First-principles data

Calculations on LiBaIn [I4/mmm] with r2SCAN meta-GGA yield a mean Bader basin volume (Li) of 4.5 Å³, a mean Bader basin volume (Ba) of 36.2 Å³ and a mean Bader basin volume (In) of 60.1 Å³.

With r2SCAN+rVV10, we obtain for MnTl2SiS4 [C2/c] an energy above hull of 25 meV/atom, a cohesive energy of 3.93 eV/atom, a density of 5.14 g/cm³ and a formation energy with spin-orbit coupling of -0.730 eV/atom.

Calculations on Ta5Mn4Pd [P4/mmm] with r2SCAN meta-GGA yield a states at the Fermi level of 0.32 per eV per atom.

With r2SCAN meta-GGA, we obtain for AgCaTe2 [P6_3/mmc] a net magnetic moment of 0.00 μB/atom.

Calculations on Ti9O17 [P-1] with HSE06 hybrid DFT yield an electronic permittivity of 6.56, a refractive index of 2.56, a birefringence of 0.537, a reflectance below the gap of 0.192 and an electronic polarisability of 42.8 Å³ per formula unit.

With r2SCAN meta-GGA, we obtain for Cu2Se [P4_32_12] an energy above hull of 64 meV/atom, a cohesive energy of 3.53 eV/atom and a density of 6.98 g/cm³. As measured, Cu2Se (cubic, Fm-3m) has a density of 6.71 g/cm³. As measured, Cu2Se (phase not stated) has a cohesive energy of 3.34 eV per atom (heats of formation).

Calculations on RbAsIF3 [P-1] with r2SCAN shifted to the HSE06 gap yield a refractive index at long wavelengths of 1.79, an electronic permittivity of 3.19, a refractive index at 589 nm of 1.84, a birefringence at long wavelengths of 0.162, a birefringence at 589 nm of 0.199 and a Abbe number of 18.

With HSE06 hybrid DFT, we obtain for MgTi4Se8 [C2/m] a theoretical band gap of 0.13 eV.

With r2SCAN meta-GGA, we obtain for V3Se [I-42m] a density of states within about 0.4 eV of the Fermi level of 0.845 states/eV per atom.

Calculations on Be3CoSe4 [P-43m] (temperature: 300) with Boltzmann equation in r2SCAN (remark: without scattering by spins) yield a mean lattice thermal conductivity at 300 K by the Boltzmann equation in r2SCAN of 39.10 W/(m K), a lattice thermal conductivity in r2SCAN at 300 K in the worst direction of 39.1 W/(m K) and a ratio of the best direction's lattice thermal conductivity to the worst's at 300 K by the Boltzmann equation in r2SCAN of 1.00.

Calculations on AgBr3 [R-3m] with PET-MAD-S 1.6 (machine-learned potential) yield a formation energy of -0.35 eV/atom.

With r2SCAN+rVV10, we obtain for Pm-3m HfRu(110) on P63/mmc VP(10-10) a work of separation of 3.57 J/m², a shortest distance across of 2.36 Å and a contact potential of -0.41 eV.

Calculations on SiSe2 [C2/c] with r2SCAN meta-GGA yield a volume of 26.1 Å³/atom. Measurements on SiSe2 (Ibam) find a volume of 28.28 Å³/atom (diffraction).

With r2SCAN meta-GGA, we obtain for RuNiTe4 [P2_1/c] a field gradient Vzz (Ni) of -2.33 ×10²¹ V/m², a field gradient's asymmetry (Ni) of 0.84, a quadrupole coupling size (Ni) of 9.11 MHz, a highest NQR line (Ni) of 5.07 MHz, a field gradient Vzz (Ru) of -4.68 ×10²¹ V/m² and a field gradient's asymmetry (Ru) of 0.20.

With r2SCAN meta-GGA, we obtain for MoVGe4 [C2/m] a log moment slope with log volume of 7.65 and a hydrostatic bulk modulus of 149 GPa.

Calculations on Nb3MnFe8 [R3m] with r2SCAN meta-GGA yield a mean Bader basin volume (Nb) of 14.9 Å³, a mean Bader basin volume (Mn) of 12.9 Å³ and a mean Bader basin volume (Fe) of 12.9 Å³.

Calculations on (NH4)2MnCl4·2H2O [I-42m] with HSE06 hybrid DFT yield a theoretical least direct gap of 5.21 eV.

With DFT-LDA, we obtain for InSb4Al2N7 [R3m] a density of states within about 0.4 eV of the Fermi level of 0.268 states/eV per atom.

With r2SCAN+rVV10, we obtain for BaPdCl4 [Pbcn] a bulk over shear modulus of 2.57, a longitudinal sound speed of 3.33 km/s, a transverse sound speed of 1.68 km/s, a mean sound speed of 1.89 km/s, a Debye temperature of 189 K and a minimum lattice thermal conductivity of 0.42 W/(m K).

With r2SCAN+U+rVV10, we obtain for a (001)-oriented surface of monoclinic MnC2O4·2H2O (outermost layer 2 O, subsurface CH2) an outer atoms move out from slab middle (O) of 0.05 Å.

Calculations on Zr0.8Y0.2O1.9 in contact with 4H-SiC with r2SCAN with hybrid band edges (remark: a learned potential made the glass) yield a hole barrier of 2.086 eV.

With r2SCAN shifted to the HSE06 gap + spin-orbit coupling, we obtain for Bi2Ba2O2Te3 [C2/m] an onset of direct absorption at 10 per μm of 1.50 eV and an efficiency of an ideal solar cell 0.5 μm thick by direct absorption of 30.3 %.

With r2SCAN+rVV10, we obtain for Li3ScBr6 [C2] a volume of 24.2 Å³/atom.

With r2SCAN meta-GGA, we obtain for CsCl-type CoSi [Pm-3m] a formation energy of -0.33 eV/atom. In the lab, CoSi (FeSi type, P213) shows a formation enthalpy of -24 kcal/mol.